Simulation summary

Task: estimate the hybrid HSE06, quasi-harmonic to first order, at constant pressure, with the electrons' part, if any result for beta-calcium chromite (CaCr2O4).
Answer: C_p(300 K) from HSE06 130.2 J/(mol K)
In the lab, CaCr2O4 (phase not stated) shows a heat capacity of 146.65 J/(mol K) (298 K).

Q: What does hybrid HSE06, quasi-harmonic to first order, at constant pressure, with the electrons' part, if any give for CrZrV2O6 in R3?
A: The C_p(300 K) from HSE06 is 189 J/(mol K).

Q: What does hybrid HSE06, quasi-harmonic to first order, at constant pressure, with the electrons' part, if any give for calcium ferrite (CaFe2O4)?
A: The C_p(300 K) from HSE06 is 141.4 J/(mol K).
When CaFe2O4 (Pnma) is measured, the heat capacity is 153.7 J/(mol K) (298.15 K, evaluated compilation).